Computed values

- MAX-phase V2GeC: r2SCAN+D4 isotropic shear modulus 111 GPa, isotropic Young's modulus 281 GPa, isotropic Poisson's ratio 0.268, elastic constant C11 308 GPa, elastic constant C12 136 GPa, elastic constant C13 153 GPa
- LaAgTeS (#166), valence-band holes: HSE06 + spin-orbit coupling Seebeck coefficient at 300 K (doping 1e+18 per cm³) 485 μV/K, Seebeck coefficient at 300 K (doping 1e+19 per cm³) 288 μV/K, Seebeck coefficient at 300 K (doping 1e+20 per cm³) 108 μV/K, Seebeck coefficient at 300 K (doping 1e+21 per cm³) 35 μV/K
- V2CoRh (#123): r2SCAN meta-GGA elastic constant (C11) 267 GPa, elastic constant (C12) 187 GPa, elastic constant (C13) 190 GPa, elastic constant (C33) 351 GPa, elastic constant (C44) 117 GPa, elastic constant (C66) 103 GPa
- ScVB4 (#191): r2SCAN meta-GGA interband ε2 (0.5 eV) 42, interband ε2 (0.75 eV) 42, interband ε2 (1 eV) 36, interband ε2 (1.25 eV) 30, interband ε2 (1.5 eV) 27, interband ε2 (2 eV) 24
- β-SnS (Cmcm): HSE06 hybrid DFT calculated band gap 0.56 eV; vs experiment: SnS (orthorhombic (GeS-type, Pnma)): band gap 1.16 eV (single crystal, 20 K, x-polarised optical absorption)
- Ba2PtAgN (#123): r2SCAN+rVV10 interband ε2 (3 eV) 8.5, interband ε2 (5 eV) 3.8
- Pd5Au (151) surface (#65): r2SCAN+rVV10 work function 5.19 eV
- Ca2HfTaP4 (P2/m): r2SCAN meta-GGA shear modulus 66.7 GPa, Young's modulus 163 GPa, Poisson ratio 0.22, density 5.85 g/cm³, hydrostatic bulk modulus 96.5 GPa, universal anisotropy index 0.66
- Ca2NBr (R-3m), electrons: HSE06 + spin-orbit coupling Seebeck coefficient at 600 K (doping 1e+18 per cm³) -622 μV/K, Seebeck coefficient at 600 K (doping 1e+19 per cm³) -424 μV/K, Seebeck coefficient at 600 K (doping 1e+20 per cm³) -232 μV/K, Seebeck coefficient at 600 K (doping 1e+21 per cm³) -82 μV/K
- Cs2V2O5 (#12): HSE06 hybrid DFT calculated least direct gap 3.30 eV
- β-Li3PO4, at T = 300 K: r2SCAN meta-GGA median free path (heat carriers) 56 nm, median speed (heat carriers) 4.0 km/s, median lifetime (heat carriers) 13 ps
- BaGa2GeSe6 (#15): r2SCAN+rVV10 formation energy -0.89 eV per atom